GaPaMoO6 (P42nm) by r²SCAN -> volume 12.1 Å3/atom
Sc5Co4Ge (P4/mmm) by PET-OMat-S (machine-learned potential) -> volume 16.0 Å3/atom
Nb2Pt3 (Immm) by r²SCAN -> volume 16.1 Å3/atom
LaPt2 (Cmcm) by r²SCAN -> volume 21.2 Å3/atom [measured: LaPt2 (Fd-3m): volume = 19.63 Å³/atom (diffraction)]
TiFeP (P21/m) by r²SCAN -> volume 12.5 Å3/atom
In2BiSbSe4Te2 (Cm) by r²SCAN+D3(BJ) -> volume 28.6 Å3/atom
Cu2RhO2(SeO4) (C2/c) by r²SCAN -> volume 11.1 Å3/atom
Sb2O3 (P21/c) by LDA -> volume 15.2 Å3/atom [measured: Sb2O3 (Fd-3m): volume = 17.34 Å³/atom (diffraction)]
BaSrSn (F-43m) by LDA -> volume 42.9 Å3/atom
Ti3VC2P2 (P3m1) by r²SCAN -> volume 12.2 Å3/atom
Cs2AuP (Cmcm) by SG4 -> volume 33.3 Å3/atom
Ta3RuCN3 (Pm) by optPBE-vdW -> volume 11.1 Å3/atom
Ta2Nb6Mo (P-1) by r²SCAN -> volume 17.7 Å3/atom
SrTiNb2N5 (Amm2) by r²SCAN -> volume 13.1 Å3/atom
PdTeSe2 (P2/c) by r²SCAN -> volume 24.4 Å3/atom
Ca2La4CoNi3 (Cm) by PET-OMat-S (machine-learned potential) -> volume 26.5 Å3/atom
Sr5PbIr4O18 (P1) by r²SCAN -> volume 14.7 Å3/atom
ordered Mg0.25Zn0.75Te (P-43m), +1.5% equibiaxial strain in (110) by LDA -> volume 29.7 Å3/atom
LaRuRh2B (P4/mmm) by revTPSS -> volume 15.2 Å3/atom
InGa2AlN2P2 (Pm) by r²SCAN+rVV10+SOC -> volume 16.3 Å3/atom
Pd2OF2 (P1) by r²SCAN -> volume 13.5 Å3/atom
KH2SCl (Pmma) by r²SCAN+rVV10 -> volume 22.5 Å3/atom
HfV2MoN2 (Imm2) by PBEsol -> volume 11.7 Å3/atom
In5Ga2 (P-1) by r²SCAN -> volume 25.1 Å3/atom